rhombohedral ordered In0.2Al0.8N (R-3m, no. 166), (0001) in-plane biaxial strain of +1.6% | mTASK | computed E_g^dir: 4.273 eV [experiment: In0.2Al0.8N (alloy, P63mc): band gap 4.24 eV (film, along c, 300 K, spectroscopic ellipsometry)]
monoclinic Cu8Ge3 (C2/m, no. 12) | r²SCAN | Drude plasma frequency: 6.43 eV | rms Fermi velocity ⟨v_F²⟩^(1/2): 8.04 ×10⁵ m/s | ρ_0 × λ: 10.4 ×10⁻¹⁶ Ω m² | minimum plasma frequency: 5.54 eV | maximum plasma frequency: 6.97 eV | resistivity × MFP along the best axis: 8.85 ×10⁻¹⁶ Ω m²
rhombohedral Ca2LaAg9 (R-3m, no. 166) | r²SCAN | average Bader charge of Ca: 1.37 e | average Bader charge of La: 1.54 e | average Bader charge of Ag: -0.48 e
needle-like SrHfSe3 (Pnma), (121) surface | r²SCAN+rVV10 | surface formation energy: 0.74 J/m²